First-principles data

magnesium cadmium oxide Mg5CdO6 [C2/m, monoclinic], substitutional N impurity at the O site (N_O), site 4i at 0.24 0 0.77, in the growth that favours it most by r²SCAN with HSE06 band edges → formation energy at the VBM for charge state +1 3.05 eV, formation energy at the VBM for charge state 0 4.02 eV, formation energy at the VBM for charge state -1 5.94 eV
C2H8B2F6LiNO [Cmcm, orthorhombic] by r²SCAN+rVV10 → Bader volume averaged over F sites 14.6 Å^3
L10 AuCu [P4/mmm, tetragonal], -4.5% biaxial strain in the (100) plane by MACE-MPA-0 (machine-learned potential) → mean atomic volume 15.0 Å3/atom [expt.: unstrained AuCu (P4/mmm): volume = 14.39 Å³/atom (diffraction)]
Co1 Ir3 Sb4 Se4 [R3, rhombohedral], on the lattice of CoIr3Sb4Te4 by DD-r²SCANH → calculated bandgap energy 1.15 eV